First-principles data

In6N4PAs (P3m1, No. 156) (under biaxial strain of -1% in the (0001) plane) was studied in mBEEF, where its volume equals 18.8 Å³ per atom.

Within r2SCAN meta-GGA, intermetallic MgCrZn4 (F-43m, No. 216) is found to have a volume of 15.2 Å³ per atom.

Within r2SCAN meta-GGA, the potassium sodium cadmium oxide KNaCdO2 (C2/c, No. 15) is found to have a volume of 17.1 Å³ per atom.

RbCdAsBr3Cl3 (P1, No. 1) was studied in r2SCAN meta-GGA, where its volume equals 33.6 Å³ per atom.

Mg19SiN10Te2 (P6_3/mmc, No. 194) was studied in r2SCAN meta-GGA, where its volume equals 14.8 Å³ per atom.

Within r2SCAN+rVV10, the thallium silver cerium bromide TlAgCeBr6 (P-31c, No. 163) is found to have a volume of 34.7 Å³ per atom.

Within r2SCAN meta-GGA, UB6O12 (P2_1/c, No. 14) is found to have a volume of 18.0 Å³ per atom.

the tin silicide SnSi6 (P6_3/mmc, No. 194) was studied in r2SCAN meta-GGA, where its volume equals 20.8 Å³ per atom.

the tungsten ruthenium silicide WRu3Si2 (P-3m1, No. 164) was studied in r2SCAN meta-GGA, where its volume equals 13.4 Å³ per atom.

Within r2SCAN meta-GGA, the magnesium zirconium nitride MgZrN2 (I4_1/amd, No. 141) is found to have a volume of 11.4 Å³ per atom.

RuAl2 (Fddd) was studied in DFT (PBEsol), where its volume equals 13.8 Å³ per atom.

Within r2SCAN meta-GGA, LaYNi4 (F-43m) is found to have a volume of 15.7 Å³ per atom.

Within r2SCAN+rVV10, the titanium tin antimonide Ti10Sn3Sb3 (P-62m, No. 189) is found to have a volume of 18.7 Å³ per atom.

Within rVV10, C5H6N2O4 (P-1) (at 1.5 GPa) is found to have a volume of 8.6 Å³ per atom. Experiment gives C5H6N2O4 (P-1) at ambient pressure a volume of 9.88 Å³/atom (293 K, diffraction).

Within r2SCAN+rVV10, the potassium silver uranium telluride KAgUTe3 (Cmcm, No. 63) is found to have a volume of 32.6 Å³ per atom.

Within r2SCAN meta-GGA, C15 YFe2 (Fd-3m) is found to have a volume of 16.6 Å³ per atom.

Within MACE-MPA-0 (machine-learned potential), intermetallic Ti6InSn (P-6m2, No. 187) is found to have a volume of 18.0 Å³ per atom.

CsCuPTe2Se (P2_1/c, No. 14) was studied in r2SCAN meta-GGA, where its volume equals 32.5 Å³ per atom.

the cobalt copper telluride Co2CuTe (P-3m1, No. 164) was studied in r2SCAN meta-GGA, where its volume equals 16.9 Å³ per atom.

intermetallic Zr4W (I4/m, No. 87) was studied in r2SCAN meta-GGA, where its volume equals 21.6 Å³ per atom.

Within DFT (PBEsol), the zirconium platinum germanide ZrPtGe (F-43m, No. 216) (under biaxial strain of -3% in the (001) plane) is found to have a volume of 18.7 Å³ per atom. As measured, unstrained ZrPtGe (Pnma) has a volume of 16.91 Å³/atom (295 K, diffraction).

the lithium aluminum selenide LiAlSe2 (Pmm2, No. 25) was studied in r2SCAN meta-GGA, where its volume equals 22.8 Å³ per atom.

intermetallic Hf3CoNi2Al3 (P-62m, No. 189) was studied in BLYP, where its volume equals 16.1 Å³ per atom.

GeBi2Se4 (R-3m, No. 166) (at 1 GPa) was studied in optB86b-vdW, where its volume equals 26.4 Å³ per atom.

intermetallic TaTi3Co12 (Immm, No. 71) (at 1.5 GPa) was studied in r2SCAN meta-GGA (remark: doubtful), where its volume equals 11.8 Å³ per atom.

Within r2SCAN meta-GGA, intermetallic SrAuGa4 (Cmcm, No. 63) is found to have a volume of 20.3 Å³ per atom.

Within DFT-LDA, RbGaGeBrCl5 (P1, No. 1) is found to have a volume of 27.8 Å³ per atom.

Within r2SCAN+rVV10, SbKrF7 (P2_1/c, No. 14) is found to have a volume of 15.6 Å³ per atom.

Within HISS, Cu2ZnGeTe4 (I-42m) (-4.5% uniaxial strain along [110]) is found to have a volume of 26.5 Å³ per atom.

LiFeP (P4/nmm) was studied in r2SCAN meta-GGA, where its volume equals 14.0 Å³ per atom.

AgMg2GaS4 (I-42m) was studied in r2SCAN+rVV10, where its volume equals 21.9 Å³ per atom.

Within HSE03, the yttrium molybdenum oxide YMoO4 (C2/c, No. 15) is found to have a volume of 12.1 Å³ per atom.